Computed values

Na3PdSc3O8 [R-3m]
functional: r2SCAN with spin–orbit coupling
r²SCAN bandgap including SOC: 2.01 eV

Ce2ThO6 [I4/mmm]
functional: r2SCAN with spin–orbit coupling
r²SCAN bandgap including SOC: 1.97 eV

Ba2CaB6O12 [R-3c]
functional: r2SCAN with spin–orbit coupling
r²SCAN bandgap including SOC: 5.64 eV
experimental value: Ba2CaB6O12 (R-3): optical gap = 6.97 eV (single crystal, UV transmission cutoff)

Ba3Y2O5F2 [I4/mmm]
functional: r2SCAN with spin–orbit coupling
r²SCAN bandgap including SOC: 4.22 eV

RbTl3Br6 [P21/c]
functional: r2SCAN with spin–orbit coupling
r²SCAN bandgap including SOC: 1.74 eV

Sr7H12Br2 [P-6]
functional: r2SCAN with spin–orbit coupling
r²SCAN bandgap including SOC: 4.24 eV